Computed values

PBEsol gives wurtzite InN (biaxial ε∥ = +1.5%, (0001) plane) an average volume per atom of 16 Å³/atom. As measured, unstrained InN (P63mc) has a volume of 15.39 Å³/atom (diffraction).

r²SCAN predicts that CsPtPb₄ [I4/mcm] has an average volume per atom of 35 Å³/atom.

PBEsol gives ordered Sn₀.₅Si₀.₅O₂ [P2] (-1.5% axial strain in the [010] direction) an average volume per atom of 14 Å³/atom.

PBEsol predicts that LiMgAg [I4mm] has an average volume per atom of 17 Å³/atom.

r2SCANh predicts that CdS₂O₇ [P2₁] has an average volume per atom of 15 Å³/atom.

r²SCAN gives MgAs₂O₄ [P2₁/c] an average volume per atom of 15 Å³/atom.

r²SCAN predicts that RaPd(CN₂)₂ [P4/m] has an average volume per atom of 16 Å³/atom.

r2SCAN+U gives Li₂NiMnO₄ [P1] an average volume per atom of 8 Å³/atom.

r²SCAN predicts that EuMg₂Al₂N₄ [Cm] has an average volume per atom of 12 Å³/atom.

r²SCAN gives BaSrMgSi₂ [Amm2] an average volume per atom of 28 Å³/atom.

MACE-MPA-0 (machine-learned potential) gives ScGeSbTe₄ [Cmme] (biaxial ε∥ = +0.8%, (001) plane) an average volume per atom of 31 Å³/atom.

r2SCAN+rVV10 gives CoSc(BO3)2 [R32] an average volume per atom of 9 Å³/atom.